Calculated properties

## C18H17ClO2S (P-1, No. 2)
r2SCAN+rVV10 results
calculated smallest valence-to-conduction band separation at the same k-point: 3.37 eV

## magnesium zinc oxide (MgZn3O4) (I4/mmm, No. 139)
HSE06 results
calculated smallest valence-to-conduction band separation at the same k-point: 4.36 eV
experiment: MgZn3O4 (alloy, P63mc): band gap = 3.83 eV (film, optical absorption)

## PrBi3Se6 (P21/m)
HSE06 results
remark: 4f levels left out
calculated smallest valence-to-conduction band separation at the same k-point: 1.57 eV

## rubidium iron palladium fluoride (RbFePdF6) (P312, No. 149)
HSE06 results
calculated smallest valence-to-conduction band separation at the same k-point: 4.16 eV

## C17H9ClN2O2 (P-1, No. 2)
HSE06 results
calculated smallest valence-to-conduction band separation at the same k-point: 3.31 eV
calculated fundamental gap including spin–orbit effects: 3.31 eV

## Fr2CuCr4O14·2H2O (P-1, No. 2)
HSE06 results
calculated smallest valence-to-conduction band separation at the same k-point: 3.81 eV
calculated fundamental gap including spin–orbit effects: 3.80 eV

## sodium calcium neptunium bromide (NaCaNpBr6) (P-31c, No. 163)
HSE06 results
calculated smallest valence-to-conduction band separation at the same k-point: 3.76 eV

## silver zinc aluminum telluride (AgZn2AlTe4) (I-42m, No. 121)
HSE06+D3 results
calculated smallest valence-to-conduction band separation at the same k-point: 2.21 eV
calculated fundamental gap including spin–orbit effects: 1.95 eV
theoretical density: 5.68 g/cm^3
formation energy ΔE_cp relative to the most competing phases: 5 meV atom⁻¹